Within PET-OMat-S (machine-learned potential), B2 CoAl ((001) plane strained biaxially by +1.6%) is found to have a V/N of 12 Å³ per atom.
Within r2SCAN, TaON (Pca21, no. 29) is found to have a V/N of 10 Å³ per atom. Experiment gives TaON (P21/c) a volume of 10.76 Å³/atom (diffraction).
Within r2SCAN, zinc-blende ZnS (F-43m, no. 216) is found to have a V/N of 20 Å³ per atom. Experimentally, it has a volume of 20.51 Å³/atom (diffraction).
Within r2SCAN+D4, CuSiO3 (Pmma, no. 51) is found to have a V/N of 11 Å³ per atom. In the lab, CuSiO3 (R-3) shows a volume of 15.50 Å³/atom (diffraction).